Calculated properties

DFT-r2SCAN run on Al8Fe9Y2 (R-3m, no. 166) finished: Y magnetic moment = -0.27 Bohr magnetons
DFT-r2SCAN run on Au2Ag3Y4 (P-3m1, no. 164) finished: ε_2^inter(0.5 eV) = 68, ε_2^inter(0.75 eV) = 54, ε_2^inter(1 eV) = 43, ε_2^inter(1.25 eV) = 31, ε_2^inter(1.5 eV) = 18, ε_2^inter(2 eV) = 11
r²SCAN+U run on CuCeFr2Cl6 (Fm-3m, no. 225) finished: effective DOS N_v (T = 300 K) = 1.6e+21 per cm³, splitting between the top valence band and the next same-spin band = 0.00 eV, magnitude of the VBM offset between spin channels = 0.00 eV
PBEsol+DMFT run on Cu2RhFe5 (I4/mmm, no. 139) finished: maximum dynamically screened moment of a d shell in the paramagnetic state = 2.118 Bohr magnetons, instantaneous d-shell moment (maximum over sites) = 2.523 Bohr magnetons
DFT-r2SCAN run on ZnPt2Cr (I4/mmm, no. 139) finished: logarithmic volume derivative of the magnetic moment = 0.71, bulk modulus = 196 GPa
r²SCAN+U run on dicalcium ferrite (Pnma, no. 62), at a temperature of 600 K finished: frequency at 50% cumulative lattice thermal conductivity for 100 nm grains = 72 cm^-1, frequency at 90% cumulative lattice thermal conductivity for 100 nm grains = 393 cm^-1
DFT-r2SCAN run on Ba5Si8O21 (C2/c) finished: E above hull = 4 meV atom⁻¹, atomization energy per atom = 6.34 eV/atom, D_calc = 3.88 g/cm³; vs measured: Ba5Si8O21 (C2/c): density = 3.93 g/cm³ (Eu-doped)
MACE-MPA-0 (a learned potential that was trained on PBE), at its own relaxed structure and not DFT's run on YB4 (P4/mbm) finished: cell volume per atom = 10.2 Å³/atom; vs measured: volume = 10.16 Å³/atom (diffraction)
r²SCAN0 run on γ′-gallium monoselenide, external pressure of 3 GPa finished: theoretical minimum direct band gap = 2.624 eV; vs measured: GaSe (ε, P-6m2) at ambient pressure: smallest direct gap = 2.03 eV (single crystal, optical absorption)
DFT-r2SCAN run on Cs2S5O16 (P2_1, no. 4) finished: E_form = -1.49 eV/atom
DFT-r2SCAN run on AgScF4 (P21/c) finished: Ag root mean square displacement (1D RMSD) at 298 K = 0.240 Å, Sc root mean square displacement (1D RMSD) at 298 K = 0.103 Å, F root mean square displacement (1D RMSD) at 298 K = 0.151 Å
DFT-r2SCAN run on IrC2 (Immm) finished: theoretical energy band gap = 0.00 eV